Simulation summary

## β-HgS (space group F-43m)
GGA-PBEsol results
overall Grueneisen parameter (T = 300 K): 0.292
Cp(300 K): 47.02 J/(mol K)
entropy S at T = 298.15 K: 87.98 J/(mol K)
experiment: heat capacity 48.8 J/(mol K) (sphalerite, 300 K), standard entropy 83.3 J/(mol K) (β (metacinnabar, zincblende), 298 K)

## Na (space group Im-3m), at 4 GPa
GGA-PBEsol results
overall Grueneisen parameter (T = 300 K): 0.961
Cp(300 K): 24.94 J/(mol K)
entropy S at T = 298.15 K: 41.55 J/(mol K)
experiment: Na (Im-3m) at ambient pressure: Grüneisen parameter 1.25 (298 K, from thermal expansion data), heat capacity 28.3 J/(mol K) (298 K), standard entropy 51.21 J/(mol K) (298 K)

## zinc-blende ZnS, 2.5 GPa
GGA-PBEsol results
overall Grueneisen parameter (T = 300 K): 0.668
Cp(300 K): 44.70 J/(mol K)
entropy S at T = 298.15 K: 57.80 J/(mol K)
experiment: ZnS (F-43m) at ambient pressure: heat capacity 47.36 J/(mol K) (300 K, handbook value); ZnS (sphalerite, F-43m) at ambient pressure: standard entropy 13.78 cal/(mol K) (298 K); ZnS (zincblende, F-43m) at ambient pressure: Grüneisen parameter -0.14 (low-temperature limit, from thermal expansion)

## zinc-blende CdS (space group F-43m)
GGA-PBEsol results
overall Grueneisen parameter (T = 300 K): 0.416
Cp(300 K): 46.32 J/(mol K)
entropy S at T = 298.15 K: 72.66 J/(mol K)
experiment: CdS (P63mc): Grüneisen parameter 0.61 (298 K), heat capacity 48.68 J/(mol K) (298.15 K); CdS (wurtzite, P63mc): standard entropy 71 J/(mol K) (298 K)